Laboratory data

Experiments find that Rb3Ti3Te11 (P21/c, 68 atoms per cell, 153 K, diffraction) has a unit cell volume of 2347 Å³.
Experiments find that CeNi2Al3 (CaCu5 type superstructure, P6/mmm, 6 atoms per cell) has a unit cell volume of 97.54 Å³.
Experiments find that Na2B5H5O11 (Pna21, Z = 4, diffraction) has a unit cell volume of 875 Å³.
Experiments find that InN (P63mc, 4 atoms per cell, diffraction) has a unit cell volume of 61.54 Å³.
Experiment gives Sr2CuCl2O2 (I4/mmm, Z = 2, diffraction) a unit cell volume of 246.8 Å³.
Experiments find that Sr (fcc, Fm-3m, 4 atoms per cell, 298 K) has a unit cell volume of 222.5 Å³.
Experiments find that Ag4Bi3I13O36 (R3c, hexagonal axes, 336 atoms per cell, 293 K, diffraction) has a unit cell volume of 5609 Å³.
Experiments find that OsF6 (Pnma, Z = 4, diffraction) has a unit cell volume of 396.5 Å³.
Experiment gives CoTe6O13 (R-3, hexagonal axes, Z = 6, 298 K, diffraction) a unit cell volume of 1698 Å³.
Experiments find that Pd2Al3 (D5_13, P-3m1, 5 atoms per cell) has a unit cell volume of 79.56 Å³.
Experiments find that CsAlF4 (I-4c2, 120 atoms per cell, diffraction) has a unit cell volume of 1865 Å³.
Experiments find that Pu (δ, fcc, Fm-3m, 4 atoms per cell, above 320 C) has a unit cell volume of 99.71 Å³.
Experiments find that Hf (α, P63/mmc, 2 atoms per cell) has a unit cell volume of 44.65 Å³.
Experiments find that Bi4Te5 (P-3m1, Z = 3) has a unit cell volume of 915.5 Å³.
Experiments find that ThCu2P2 (P-3m1, Z = 1, diffraction) has a unit cell volume of 90.9 Å³.
Experiment gives LiNiO2 (rhombohedral, R-3m, 12 atoms per cell, hexagonal axes) a unit cell volume of 102 Å³.
Experiment gives Rb (bcc, Im-3m, 2 atoms per cell, 298 K) a unit cell volume of 186.2 Å³.
Experiments find that U3Fe2Si7 (Cmmm, Z = 2, diffraction) has a unit cell volume of 394.6 Å³.
Experiment gives Li2S (cF12, Fm-3m, 12 atoms per cell) a unit cell volume of 187.1 Å³.
Experiment gives Cu2MgSnSe4 (tetragonal, I-42m, 16 atoms per cell) a unit cell volume of 374.3 Å³.
Experiment gives YAl3(BO3)4 (huntite-type trigonal, R32, hexagonal axes, Z = 3, single crystal, 296 K, hexagonal setting, single-crystal X-ray diffraction) a unit cell volume of 540 Å³.
Experiments find that LuMn2O5 (Pbam, Z = 4, diffraction) has a unit cell volume of 341 Å³.
Experiment gives CeAl20V2 (Fd-3m, Z = 8, 298 K, diffraction) a unit cell volume of 3085 Å³.
Experiment gives Dy (P63/mmc, 2 atoms per cell, diffraction) a unit cell volume of 63.04 Å³.
Experiments find that RbUAgS3 (Cmcm, 24 atoms per cell, 153 K, diffraction) has a unit cell volume of 618.2 Å³.
Experiments find that CuInS2 (tetragonal, I-42d, 16 atoms per cell) has a unit cell volume of 338.5 Å³.
Experiment gives AlMo3 (cP8, Pm-3n, 8 atoms per cell) a unit cell volume of 122 Å³.
Experiment gives Eu2O2S (P-3m1, Z = 1, powder, XRD pattern fitting) a unit cell volume of 86.18 Å³.
Experiment gives RbOs2O6 (Fd-3m, 72 atoms per cell, 300 K, diffraction) a unit cell volume of 1035 Å³.
Experiments find that NiTe2 (C6, P-3m1, 3 atoms per cell) has a unit cell volume of 68.13 Å³.
Experiment gives CsZnF3 (6H, P63/mmc, Z = 6, X-ray diffraction) a unit cell volume of 471.2 Å³.
Experiments find that LaAgSb2 (tetragonal layered, P4/nmm, Z = 2, single crystal, 240 K, single-crystal X-ray diffraction) has a unit cell volume of 209.8 Å³.